Simulation summary

[r²SCAN+rVV10] MgSiTeO5 (Cmcm, orthorhombic): formation energy per atom = -2.2 eV atom⁻¹
[r²SCAN+rVV10] Bi8Te9 (R-3m, rhombohedral): formation energy per atom = -0.2 eV atom⁻¹; vs measured: formation enthalpy = -0.1749 eV/atom (powder, 298 K, EMF of concentration cells)
[r²SCAN+SOC] CaHf2Pt2 (I4/mmm, tetragonal): formation energy per atom = -0.9 eV atom⁻¹
[r²SCAN] BaMg2Bi2 (I4/mmm): formation energy per atom = -0.8 eV atom⁻¹
[r²SCAN] NiPd2CuSn4 (C2/m, monoclinic): formation energy per atom = -0.3 eV atom⁻¹
[r²SCAN] Sc5MgAs6 (C2/m): formation energy per atom = -1.4 eV atom⁻¹
[r²SCAN] Hf3PtS3Se5 (P3m1) (remark: doubtful: it includes the strain energy of another functional's geometry): formation energy per atom = -1.3 eV atom⁻¹
[r²SCAN] Sc2MoN4 (Fddd, orthorhombic): formation energy per atom = -1.3 eV atom⁻¹
[LDA] In5GaAs2Sb4 (C2): formation energy per atom = -0.1 eV atom⁻¹
[r²SCAN] hexagonal Tb(OH)3: formation energy per atom = -2.1 eV atom⁻¹
[r²SCAN] YRh2Si2 (I4/mmm, tetragonal): formation energy per atom = -1.2 eV atom⁻¹
[r²SCAN+rVV10] ZnInAsSe (Pmn21, orthorhombic): formation energy per atom = -0.6 eV atom⁻¹
[r²SCAN+rVV10] C7H16NPSi (P21/m): formation energy per atom = -0.1 eV atom⁻¹
[r²SCAN] Rb3NaPbO4 (P21/c): formation energy per atom = -1.4 eV atom⁻¹
[r²SCAN] Ba4ZrRu3O12 (R-3m, rhombohedral): formation energy per atom = -2.4 eV atom⁻¹
[r²SCAN] LaScPt2Sn2 (P-3m1, trigonal): formation energy per atom = -1.1 eV atom⁻¹
[r²SCAN+U] Be19CrO20 (P-3m1): formation energy per atom = -3.0 eV atom⁻¹
[r²SCAN] ScCo (Cmcm, orthorhombic): formation energy per atom = -0.1 eV atom⁻¹
[AM05] RuPdP (F-43m, cubic): formation energy per atom = -0.5 eV atom⁻¹
[revTPSS] alpha-BeBr2 (remark: it relaxed far from the starting structure): formation energy per atom = -1.1 eV atom⁻¹; vs measured: formation enthalpy = -353.5 kJ/mol (298.15 K)
[r²SCAN] Ac2PtZn3 (Pmm2, orthorhombic): formation energy per atom = -0.6 eV atom⁻¹
[HSE06] La2Pd3NiAl2 (P3m1, trigonal) (remark: doubtful: it includes the strain energy of another functional's geometry): formation energy per atom = -0.9 eV atom⁻¹
[MACE-MPA-0 (machine-learned potential)] Pb2STe (P4/mmm, tetragonal): formation energy per atom = -0.4 eV atom⁻¹
[PBEsol] Fe7Co (R-3m, rhombohedral): formation energy per atom = 0.0 eV atom⁻¹